Simulation summary

r²SCAN+rVV10 gives BaMnSi [P4/nmm] a ρ × λ (worst axis) of 825 ×10⁻¹⁶ Ω m².
DFT-r2SCAN gives BaLaPd2In4 [Amm2] a shortest Pd–In bond length of 2.78 angstrom, a shortest Ba–Pd bond length of 3.06 angstrom and a shortest La–Pd bond length of 3.06 angstrom.
DFT-r2SCAN gives Co₇Pt [Fm3̄m] a local magnetic moment on Pt of 0.36 μ_B.
r²SCAN+rVV10 gives Bi₂MgSr [I4/mmm] an unsigned quadrupole coupling constant (QCC) of Mg of 0.348 MHz and a highest nuclear quadrupole resonance frequency of magnesium of 0.104 MHz.
DFT-r2SCAN predicts that Ga₃Ir₂Sc₃ [P6̄2m] has a ρ × λ (worst axis) of 21.7 ×10⁻¹⁶ Ω m².
r²SCAN+rVV10 gives P-3m1 Ni2In3(0001) on Fm-3m AgCl(111) a minimum interfacial distance of 2.55 angstrom and an interface dipole of -0.96 eV.
strained cells' stresses (r²SCAN+rVV10) gives Bi₃LuSr₃ [P2₁3] (temperature: 600, bands: hse06, carriers: holes, doping: 19) a longitudinal elastic constant cl (input to AMSET) of 66 GPa.
When InSb (F-43m) is measured, the volume is 33.98 Å³/atom (diffraction). PET-MAD-S 1.6 (machine-learned potential) gives InSb [Cmcm] a mean atomic volume of 28.5 Å³/atom.
DFT-r2SCAN gives Al₅NiPtRu₃ [P4mm] a formation enthalpy of -0.84 eV per atom.
r²SCAN+rVV10 and r²SCAN predicts that As₃OSr₃Ta [Pnma] has a Fröhlich coupling constant α for electrons of 1.24, an e⁻ polaron binding energy of 31 meV, an electron-polaron mass m_pol of 0.75 mₑ, a valence-band Fröhlich constant of 1.61, a polaron binding energy Ep (holes) of 41 meV and a hole effective mass including the polaron correction of 1.3 mₑ.
DFT-r2SCAN predicts that Al₁₅Fe₃₂SiV₁₆ [Im3̄m] has a density ρ of 6.99 g/cc, an E_compound − E_competing phases of 1 meV atom⁻¹, a cohesion energy of 4.68 eV per atom and a Fermi-level density of states of 0.09 per eV per atom.
r²SCAN with HSE06 band edges gives the point defect Sr_Ag in Ag₂MgS₄Sn [I4̄] (Wyckoff 2c, x = 0, y = 0.5, z = 0.25, in the chemical potential limit that most favors the defect) a defect formation energy of the +1 charge state for EF at the valence band edge of -0.05 eV and a defect formation energy of the 0 charge state for EF at the valence band edge of 1.83 eV.